First-principles data

HSE06 gives a nearest-neighbor S_As–H_i pair in CuAu-I ordered In0.5Ga0.5As (atomically ordered alloy) (remark: shallow levels aren't counted) a highest stable q of 2 e and a min. stable charge state of 0 e. r2SCAN gives Ca3Ni4Cu4 (space group I-43m) a modulus of the nickel nuclear quadrupole coupling e²Qq/h of 4.38 MHz, a highest nuclear quadrupole resonance frequency of nickel of 2.19 MHz, a principal EFG component Vzz at the Cu site of -4.50 ×10²¹ V/m², an electric field gradient asymmetry η at the copper nucleus of 0.00, a modulus of the copper nuclear quadrupole coupling e²Qq/h of 24.0 MHz and a highest nuclear quadrupole resonance frequency of copper of 12.0 MHz. r2SCAN predicts that a neutral Ge vacancy in BaPdGe3 (space group I4mm) (site 4b at 0 0.5 0.25, Ge-rich) has an energy of formation with atoms fixed at their unrelaxed positions of 1.19 eV and a variation of the total magnetic moment of 0.0 μ_B. r2SCAN predicts that Ga12Bi2Sr6O27 (space group R3, #146) has a C11 of 131 GPa, a C12 of 54.0 GPa, a C13 of 59.8 GPa, a C33 of 132 GPa, a C44 of 43.1 GPa and a C14 of 4.5 GPa. r2SCAN+rVV10 gives AlInS3 (space group P21/m, #11) an avg. Bader charge (In) of 1.34 e, an avg. Bader charge (Al) of 2.35 e and an avg. Bader charge (S) of -1.23 e. r2SCAN predicts that LiRb2AsO4 (space group Cmc21, #36) has a principal EFG component Vzz at the Li site of 0.174 ×10²¹ V/m², an electric field gradient asymmetry η at the lithium nucleus of 0.48, a modulus of the lithium nuclear quadrupole coupling e²Qq/h of 0.169 MHz, a highest nuclear quadrupole resonance frequency of lithium of 0.087 MHz, a principal EFG component Vzz at the As site of 1.64 ×10²¹ V/m² and an electric field gradient asymmetry η at the arsenic nucleus of 0.57. PBEsol gives ordered Rb0.5K2.5P (space group P3m1, #156) (+1.5% isotropic strain within the (0001) plane) a frequency of the lowest Γ-point optical mode (negative values denote imaginary frequencies) of 48.31 cm-1. r2SCAN predicts that α-TeO2 has a dimensionless Fröhlich coupling strength for electrons of 2.53, an electron polaron binding energy of 151 meV, an effective mass of the electron polaron of 1.8 m_0 and a ⟨ħω_LO⟩ of 58 meV. r2SCAN predicts that Ga5Cu2Ti4 (space group P2/m, #10) has an electronic DOS at the Fermi energy of 0.60 per eV per atom. r2SCAN predicts that RaNaPO4 (space group P3m1, #156) has a hull distance of 1 meV atom⁻¹, a cohesive energy of the solid of 5.28 eV atom⁻¹, a volumetric mass density of 5.48 g/cc and a SOC-corrected formation energy of -2.804 eV atom⁻¹. r2SCAN predicts that ZnRhCa4 (space group C2/c, #15) has a width of the energy range where the principal components of Re ε differ in sign of 0.00 eV and an average interband dielectric loss factor ε″ over the 800–2500 nm band of 38. r2SCAN+rVV10 predicts that C18H14CuN8O8S2 (space group P-1, #2) has an electron DOS effective mass of 7.5 m_0, an effective conduction band density of states (300 K) of 5.2e+20 cm⁻³, a CB1–CB2 separation within the CBM spin channel of 0.21 eV, an energy offset to the CBM of the other spin channel of 0.27 eV, a hole eff. mass of 8.9 m_0 and a mh* (DOS) of 7.7 m_0. r2SCAN+SOC gives Ag4ScZr3 (space group I4mm, #107) a heat of formation of -0.16 eV atom⁻¹. vdW-DF2 predicts that columbite Nb2NiO6 has a mean atomic volume of 12.0 Å3/atom. Experiment gives Nb2NiO6 (Pbcn) a volume of 11.09 Å³/atom (diffraction). HSE06 + spin-orbit coupling gives electron carriers in Ca2Sr3Si2N6 (space group C2/c, #15) a Seebeck coefficient S at T = 300 K and doping concentration 1e+18 cm⁻³ of -388 uV/K, a Seebeck coefficient S at T = 300 K and doping concentration 1e+19 cm⁻³ of -199 uV/K and a Seebeck coefficient S at T = 300 K and doping concentration 1e+20 cm⁻³ of -63 uV/K. r2SCAN+rVV10 gives ZnCuCsTe2 (space group Cmme, #67) a calculated energy gap of 1.74 eV.